Q: What does PET-OMAD-S (machine-learned potential) give for antifluorite K2Te?
A: The volume is 44 Å³ per atom.
When it is measured, the volume is 46.50 Å³/atom (diffraction).

Q: What does r2SCAN meta-GGA give for YMnAs2 [R-3m]?
A: The density is 5.75 g/cm³ and the cohesive energy is 4.22 eV/atom.

Task: estimate the HSE06 hybrid DFT result for In2O3 [P-3m1].
Answer: magnetic moment 0.0 μB per atom

Task: estimate the DFT (PBEsol) result for hexagonal MoP (at 6 GPa).
Answer: density of states within about 0.2 eV of the Fermi level 0.366 states/eV per atom, mean Fermi velocity 6.531 10⁵ m/s, shear modulus (Hill average) 155.3 GPa, Young's modulus (Hill average) 389.6 GPa, elastic constant C11 398.7 GPa and elastic constant C12 152.9 GPa

Task: estimate the r²SCAN+rVV10 result for Na4Al3BS8 [C2].
Answer: magnetic moment 0.0 μB per atom

Q: What does r²SCANh give for LiB3O5 [Amm2]?
A: The magnetic moment is 0.0 μB per atom.

Q: What does GFN1-xTB (tight binding) give for Al2PAs [P-4m2] (+2% biaxial strain in the (001) plane)?
A: The volume is 22 Å³ per atom.

Task: estimate the r2SCAN meta-GGA result for Cs3LiPb4 [Cmcm].
Answer: volume 43 Å³ per atom